{"formula": "R-3 MgTiO3(01-12) on P3121 GeO2(10-10)", "xc": "r2SCAN+rVV10 with HSE06 band edges", "valence offset (film less substrate) [eV]": 0.88, "conduction offset (film less substrate) [eV]": 0.71}
{"formula": "rhombohedral Ni₃Si₄", "sg": "R-3m, No. 166", "xc": "DFT-r2SCAN", "mean energy of a set of vacancies [eV]": 1.43}
{"formula": "cubic thallium chloroplatinate", "sg": "Fm-3m, No. 225", "case": "(111) face, film thickness 22.4 Å", "xc": "DFT-HSE06", "surface energy [J/m²]": 0.0}
{"formula": "tetragonal CeCrPO", "sg": "P4/nmm, No. 129", "xc": "DFT-r2SCAN", "states at the Fermi level [per eV per atom]": 0.73}
{"formula": "alpha-dibasic lead sulfate", "xc": "r2SCAN+rVV10", "volume [Å³ per atom]": 16, "measured": "volume = 16.23 Å³/atom (diffraction)"}
{"formula": "Rh", "sg": "Fm-3m", "xc": "rev-vdW-DF2", "elastic constant C33 [GPa]": 434, "elastic constant C44 [GPa]": 194, "elastic constant C66 [GPa]": 194, "measured": "C44 = 184 GPa (single crystal)"}
{"formula": "monoclinic C₂H₂BF₃IN", "sg": "P2₁/c, No. 14", "xc": "r2SCAN+rVV10", "energy above hull [meV/atom]": 244, "cohesive energy [eV/atom]": 4.69, "density [g/cm³]": 2.83, "formation energy with spin-orbit coupling [eV/atom]": -1.161}
{"formula": "TaNi₂ (001) on an AlN (10-10) substrate", "xc": "r2SCAN+rVV10 with HSE06 band edges", "remark": "this method failed a lab check: a barrier's change between two metals on one substrate", "electron barrier [eV]": 2.96, "hole barrier [eV]": 2.69}
{"formula": "tetragonal BaSr₂PbO", "sg": "P4/mmm, No. 123", "xc": "r2SCAN+rVV10", "shear modulus [GPa]": 35, "Young's modulus [GPa]": 83}
{"formula": "tetragonal TlAgS", "sg": "P4/nmm, No. 129", "xc": "rev-vdW-DF2", "hole mass (harmonic mean over directions) [m_e]": 0.695, "median energy of the optical transitions [eV]": 2.736}
{"formula": "tetragonal V₃Mo₅", "sg": "P4/mmm, No. 123", "xc": "DFT-r2SCAN", "shear modulus [GPa]": 91.8, "Young's modulus [GPa]": 245, "Poisson ratio": 0.33, "density [g/cm³]": 8.97, "hydrostatic bulk modulus [GPa]": 247, "universal anisotropy index": 0.77}
{"formula": "Ba6ZrO8", "sg": "Fm-3m", "case": "(100) surface, ending in Ba2ZrO4 over O, from the bulk band edges", "xc": "DFT-r2SCAN", "surface electron affinity [eV]": 1.0}
{"formula": "orthorhombic mercury(I) tellurite", "sg": "Pma2, No. 28", "xc": "DFT-r2SCAN", "refractive indices for light polarised (along a)": 2.234, "refractive indices for light polarised (along b)": 2.226, "refractive indices for light polarised (along c)": 2.237}
{"formula": "monoclinic Ba₂Sr₂AgAuO₄F₂", "sg": "C2/m, No. 12", "case": "superlattice period 4 + 4", "xc": "DFT-HSE06", "theoretical band gap [eV]": 3.7}
{"formula": "tetragonal Y₅NiIr₄", "sg": "P4/mmm, No. 123", "xc": "DFT-r2SCAN", "states at the Fermi level per eV per atom of its element (Y 4d)": 0.27, "states at the Fermi level per eV per atom of its element (Ni 3d)": 0.54, "states at the Fermi level per eV per atom of its element (Ir 5d)": 0.41}
{"formula": "tetragonal Li₂CrVO₄", "sg": "P4₁22, No. 91", "xc": "r2SCAN+U", "theoretical band gap [eV]": 1.3}
{"formula": "hexagonal Bi₂Ge₃O₉", "sg": "P6₃/m, No. 176", "xc": "DFT-r2SCAN", "density [g/cm³]": 6.16, "energy above competing phases [meV/atom]": 21, "cohesive energy [eV/atom]": 4.63}
{"formula": "Nb₂O₅ (100) covered by Cu (110)", "xc": "r2SCAN+rVV10", "remark": "this method failed a lab check: work of separation", "work of separation [J/m²]": 1.04}
{"formula": "triclinic Ca₂ZrTiSi₂O₁₀", "sg": "P-1, No. 2", "case": "p-type transport", "xc": "r2SCAN with spin–orbit coupling", "Seebeck coefficient at 900 K (doping 1e+18 per cm³) [μV/K]": 847, "Seebeck coefficient at 900 K (doping 1e+19 per cm³) [μV/K]": 649, "Seebeck coefficient at 900 K (doping 1e+20 per cm³) [μV/K]": 451, "Seebeck coefficient at 900 K (doping 1e+21 per cm³) [μV/K]": 256}
{"formula": "tetragonal Ag₂BeGeO₄", "sg": "I-4, No. 82", "xc": "DFT-r2SCAN", "net moment [μB per atom]": 0.0}
{"formula": "orthorhombic GdRu₂SiC", "sg": "Cmcm, No. 63", "xc": "DFT-r2SCAN", "mean interband ε2 from 800 to 2500 nm": 30}
{"formula": "In8GaSn5", "sg": "I-4", "case": "119Sn Mössbauer spectrum", "xc": "DFT-r2SCAN", "mean isomer shift against CaSnO3 or SnO2 [mm/s]": 2.64}
{"formula": "tetragonal Ba₂CrMoO₆", "sg": "I4/mmm, No. 139", "xc": "r2SCAN+U", "bulk over shear modulus": 1.66, "longitudinal sound speed [km/s]": 6.76, "transverse sound speed [km/s]": 3.91, "mean sound speed [km/s]": 4.34, "Debye temperature [K]": 551, "minimum lattice thermal conductivity [W/(m K)]": 1.5}
{"formula": "rock-salt ZrC", "sg": "Fm-3m", "case": "Cd substituting for Zr, 6.25% Cd", "xc": "DFT-r2SCAN", "lattice constant a [Å]": 4.720, "mean distance from the doped site to its 6 nearest neighbours [Å]": 2.460, "change in volume per atom [%]": 0.554}